Computed values

At the PBEsol level, Heusler InPd2Sc shows an atomic volume of 17 Å3/atom.
According to r2SCAN+rVV10, SnBiBr2 (P2_1/m, #11) has an atomic volume of 34 Å3/atom.
According to PBE, KNi2Se3 (R-3m) has an atomic volume of 24 Å3/atom.
According to r2SCAN, Y3Ge3Si2 (P-62m, #189) has an atomic volume of 21 Å3/atom.
According to PBE, tetragonal Ruddlesden-Popper Hf2Sr3O7 (I4/mmm, #139) (non-spin-polarized) has an atomic volume of 15 Å3/atom.
At the r2SCAN level, BaB2C6 (Cm, #8) shows an atomic volume of 13 Å3/atom.
When PtZn (P4/mmm) is measured, the volume is 14.40 Å³/atom (diffraction). According to MACE-MPA-0 (machine-learned potential), PtZn (Pm-3m, #221) has an atomic volume of 15 Å3/atom.
At the r2SCAN+D4 level, BPH3F5 (R3m, #160) shows an atomic volume of 11 Å3/atom.
According to PBE, Al5Mg3 (Amm2, #38) has an atomic volume of 19 Å3/atom.
According to PBEsol, FeTa4P (P4/mcc, #124) has an atomic volume of 15 Å3/atom.
In experiments on TaC (Fm-3m), the volume is 11.04 Å³/atom (diffraction). According to r2SCAN, rock-salt TaC (Fm-3m) has an atomic volume of 11 Å3/atom.
As measured, CuTi (P4/mmm) has a volume of 14.08 Å³/atom (diffraction). At the vdW-DF-cx level, delta-CuTi shows an atomic volume of 14 Å3/atom.